IrSb3 (Im-3): theory against experiment

Mean speed of sound
- calculated, r²SCAN: 3.04 km/s
- expt.: 3.015 km/s

Lattice thermal conductivity at 300 K
- calculated, Boltzmann equation in r2SCAN: 17.3 W/(m K)
- calculated, PBEsol: 17.51 W/(m K)
- calculated, PET-MAD-S 1.6 (machine-learned potential): 13.07 W/(m K)
- calculated, r²SCAN: 17.32 W/(m K)
- expt.: 9 W/(m K) (thermal conductivity, skutterudite, 300 K)
- expt.: 17.7 W/(m K) (thermal conductivity, skutterudite, polycrystal, 298 K, hot-pressed)
- expt.: 20 W/(m K) (thermal conductivity, skutterudite, polycrystal, 298 K, hot-pressed)

Lattice constant a
- calculated, HSE06: 9.273 Å
- calculated, r²SCAN: 9.327 Å
- calculated, PBEsol: 9.277 Å
- calculated, optB88-vdW: 9.412 Å
- calculated, BEEF-vdW: 9.457 Å
- calculated, r2SCAN+D3: 9.282 Å
- calculated, SCAN: 9.27 Å
- calculated, LDA: 9.219 Å
- calculated, MS2: 9.287 Å
- calculated, OFR2: 9.275 Å
- calculated, r2SCAN0: 9.241 Å
- calculated, PBE0: 9.27 Å
- calculated, BLYP: 9.585 Å
- calculated, PBE: 9.394 Å
- expt.: 9.253 Å (skutterudite, 298 K)
- expt.: 9.25 Å (skutterudite)

Longitudinal speed of sound
- calculated, vdW-DF-cx: 4.55 km/s
- calculated, optB86b-vdW: 4.49 km/s
- calculated, optB88-vdW: 4.42 km/s
- calculated, PBEsol: 4.585 km/s
- calculated, vdW-DF3-opt2: 4.48 km/s
- calculated, MS2: 4.64 km/s
- calculated, BEEF-vdW: 4.33 km/s
- calculated, LAK: 4.51 km/s
- calculated, PBE: 4.45 km/s
- calculated, r²SCAN: 4.68 km/s
- calculated, BLYP: 4.23 km/s
- calculated, revPBE: 4.4 km/s
- calculated, OFR2: 4.65 km/s
- calculated, LDA: 4.64 km/s
- expt.: 4675 m/s, or 4.675 km/s (skutterudite, 298 K, ultrasonic)

Formation energy
- calculated, r2SCAN0: -0.581 eV/atom
- calculated, HSE06: -0.498 eV/atom
- calculated, r²SCAN: -0.403 eV/atom
- calculated, PBE: -0.325 eV/atom
- calculated, revPBE: -0.322 eV/atom
- calculated, PBEsol: -0.337 eV/atom
- calculated, LAK: -0.39 eV/atom
- calculated, r2SCAN, corrected for spin-orbit coupling: -0.391 eV/atom
- calculated, RPBE: -0.322 eV/atom
- calculated, revPBE+D3: -0.296 eV/atom
- calculated, r2SCANh: -0.471 eV/atom
- calculated, PBE0: -0.527 eV/atom
- calculated, LDA: -0.342 eV/atom
- calculated, r2SCAN-L: -0.336 eV/atom
- expt.: -182 kJ/mol, or -0.4716 eV/atom (formation enthalpy, powder, high-temperature direct synthesis calorimetry)

Bulk modulus
- calculated, PET-OMat-S (machine-learned potential): 98.26 GPa
- calculated, PBE: 98.22 GPa
- calculated, r²SCAN: 108 GPa
- calculated, r2SCAN+rVV10: 112 GPa
- calculated, PBEsol: 109.5 GPa
- calculated, PET-OMAD-S (machine-learned potential): 100 GPa
- expt.: 105 GPa (skutterudite, powder, 298 K, Birch fit below 10 GPa, B0' fixed at 6, high-pressure XRD)